Computed values

r²SCAN+rVV10 predicts that barium titanium sulfide (Ba₂TiS₄) (Pnma, no. 62) has a calculated energy gap of 2.40 eV.
DD-RSH-CAM with spin-orbit coupling gives TlSiH2Cl (P21/m) a calculated energy gap of 4.10 eV.
HSE06 predicts that cubic antiperovskite Li₃SeF has a calculated energy gap of 5.11 eV.
PBEsol gives iron nickel germanide (FeNiGe₂) (Pmn2₁, no. 31) a calculated energy gap of 0.00 eV.
GW (G₀W₀@r²SCAN) gives cesium beryllium antimonide (Cs₄BeSb₂) (R3̄m, no. 166) a calculated energy gap of 2.22 eV.
WC gives LiAsCl6 (R-3) a calculated energy gap of 1.17 eV.
HSE06 predicts that strontium calcium silicide (SrCaSi) (Pnma, no. 62) has a calculated energy gap of 0.85 eV.
PBE predicts that YAl intermetallic (Cmcm, no. 63) has a calculated energy gap of 0.00 eV.
PBEsol gives dinickel silicide (Ni₂Si) (I4/mmm, no. 139) a calculated energy gap of 0.00 eV. Experiment gives Ni2Si (Pnma) a band gap of 0 eV (metallic, no gap).
HSE06 gives lanthanum zinc phosphide (LaZn₃P₃) (P6₃/mmc, no. 194) a calculated energy gap of 0.64 eV. Experimentally, LaZn3P3 (P63/mmc) has a band gap of 0.4 eV (hexagonal ScAl3C3-type, powder, UV-Vis diffuse reflectance).
r²SCANh gives hafnium titanium oxide (HfTi₂O₆) (P3̄, no. 147) a calculated energy gap of 4.06 eV.
AM05 predicts that hexagonal lithium peroxide has a calculated energy gap of 2.12 eV. In the lab, LiO (P63/mmc) shows an optical gap of 3.0 eV (powder, 295 K, UV/Vis diffuse reflectance).
HSE06 predicts that AlCuP₂Se₆ (P3̄1c, no. 163) has a calculated energy gap of 1.85 eV.
rSCAN predicts that orthorhombic strontium zirconate (Pnma, no. 62) (-2% uniaxial strain along [010]) has a calculated energy gap of 4.28 eV.
r²SCAN+rVV10 predicts that strontium lead iodide (SrPb₂I₆) (P3̄1m, no. 162) has a calculated energy gap of 3.09 eV.
r²SCANh gives potassium tetrafluoropalladate(II) (K₂PdF₄) (C2/m, no. 12) a calculated energy gap of 3.72 eV.